Formula & Symmetry & Case & measured & Method & Remark & Result \\
\hline
C7H10O5 & P21 & - & - & r2SCAN+rVV10 & - & effective mass of holes in a direction inclined at 12° to [10−1] 2.4 mₑ; effective mass of holes in a direction inclined at 5° to [101] 6.1 mₑ; effective hole mass parallel to b 36 mₑ \\
LaCrCo8Si4 & I4/mcm & double counting: fixed, bands: pbesol, kelvin: 600 & - & PBEsol+DMFT at 600 K with a fixed double counting, paramagnetic & - & DMFT bandgap Eg in the PM phase 0.0 eV; DMFT mass enhancement 1.68; coefficient of the T-linear electronic heat capacity per formula unit in DMFT 78.1 mJ/(mol K²); DMFT local moment m_loc on long timescales 0.74 Bohr magnetons; DMFT local moment μ_loc (instantaneous) 2.08 Bohr magnetons \\
CsSH & I4/m & (110) surface, ending in half a plane of Cs2S2 over H & - & r2SCAN+rVV10 & - & directionally averaged tensile surface stress 0.3 N/m \\
Cu2MgSi4O12 & P-1 & - & - & r²SCAN & - & first-neighbor distance r(Si–O) 1.61 angstrom; first-neighbor distance r(Cu–O) 1.79 angstrom; first-neighbor distance r(Mg–O) 2.00 angstrom \\
RhPd5 & P4/mmm & -3% biaxial strain in the (100) plane & - & HSE & - & frequency of the lowest Γ-point optical mode (negative values denote imaginary frequencies) 67.63 cm-1 \\
MgNi5 & P-62m & - & - & MACE-MPA-0 (machine-learned potential) & - & average volume per atom 11.9 A^3/atom \\
PdGa2 & Fm-3m & - & - & DFT-LDA & - & volumetric mass density 8.20 g/cm^3; formation energy with respect to competing phases 46 meV atom⁻¹; DOS at EF 0.36 per eV per atom \\
SiP & - & 2D slab, two layers, turned 180°, P over Si & - & HSE06+D3 & - & computed bandgap 1.65 eV \\
Pd2Au8In & C2/m & - & - & r²SCAN & - & density of states at the Fermi energy 0.33 per eV per atom \\
MnRhCoZn & F-43m & - & - & PBEsol+DMFT & - & largest local d moment surviving at long times in the paramagnet 3.520 Bohr magnetons; largest instantaneous d-shell magnetic moment 3.691 Bohr magnetons \\
Hf3ZrZn8 & P3m1 & - & - & r²SCAN & - & elastic tensor component C11 221 GPa; elastic tensor component C12 70.1 GPa; elastic tensor component C13 69.8 GPa; elastic tensor component C33 218 GPa; elastic tensor component C44 73.7 GPa; elastic tensor component C14 -0.3 GPa \\
In2PAs & Pmn21 & (100)-oriented surface, 4.2 Å film & - & HSE & - & computed bandgap 2.33 eV \\
Zr4Mo2C3P3 & C2/c & - & - & r²SCAN & - & density of states at the Fermi energy 0.29 per eV per atom \\
Sc2Te3 & C2/m & electron carriers & - & r2SCAN with spin–orbit coupling & The undoped crystal's own electrons and holes change the coefficient by 10 μV/K or more up to 10²⁰ per cm³ at 300 K, up to 10²⁰ at 600 K and up to 10²⁰ at 900 K, and the second set's often at heavier doping and lower temperature too. Those values hang on the overlap, and on giving electrons and holes the same relaxation time. r2SCAN can close a real gap. HSE06 gives these bands a gap of 0.22 eV & maximum PF/τ at 300 K with a Seebeck coefficient of at least 100 μV/K in magnitude 10 ×10¹⁰ W/(m K² s) \\
Ni2SiTe4 & C2/m & - & - & r2SCAN+rVV10 & - & average volume per atom 22.8 A^3/atom \\
SrPdAsO6 & P312 & - & - & r²SCAN & - & R(450 nm) 21 %; R(550 nm) 16 %; R(633 nm) 13 %; R(650 nm) 12 % \\
CaCu2Zn5 & Immm & - & - & r²SCAN & - & average Ca Bader charge 1.40 e; average Cu Bader charge -0.56 e; average Zn Bader charge -0.06 e \\
SrIr2In9 & P6/mmm & - & - & r²SCAN & - & resistivity–mean free path product along the worst axis 48.0 ×10⁻¹⁶ Ω m² \\
Sc2Se3 & C2/m & - & - & r²SCAN & - & mean on-site interatomic force constant (IFC) for Sc 115 N/m; mean on-site interatomic force constant (IFC) for Se 105 N/m \\
Ti3Al5 & Pmm2 & - & - & GGA-PBEsol & - & volumetric mass density 3.599 g/cm^3; average nearest-neighbour interatomic distance 2.767 angstrom; a-axis length 3.819 angstrom; cell length b 5.934 angstrom; cell length c 5.671 angstrom; mean Ti-site bond distance (CN = 12) 2.825 angstrom \\
Zr3NiRh2Al3 & P-62m & - & - & r²SCAN & - & intraband plasma frequency 3.32 eV; Fermi-surface rms average of vF 3.73 ×10⁵ m/s; resistivity–mean free path product (ρλ) 18.9 ×10⁻¹⁶ Ω m²; min. plasma freq. 1.85 eV; maximum plasma energy ħω_p 5.13 eV; product of bulk resistivity and mean free path (ρ0λ) along the optimal axis 8.28 ×10⁻¹⁶ Ω m² \\
orthorhombic MgGeN2 & Pna21 & Ta_Ge, 1 in 8 & MgGeN2 (Pna21): band gap = 4.28 eV (film, optical transmittance) & GGA-PBEsol & - & computed widest gap in the density of states around EF 2.765 eV; computed E_gap (HOMO-LUMO) 0.000 eV \\
In5Te3 & Cmcm & (021)-oriented surface & - & r2SCAN+rVV10 & - & specific surface energy 0.37 J/m² \\
La3TaO7 & P-1 & electron carriers & - & r2SCAN with spin–orbit coupling & - & maximum power factor per unit relaxation time (PF/τ) at 300 K 11 ×10¹⁰ W/(m K² s); maximum power factor per unit relaxation time (PF/τ) at 600 K 21 ×10¹⁰ W/(m K² s); maximum power factor per unit relaxation time (PF/τ) at 900 K 27 ×10¹⁰ W/(m K² s) \\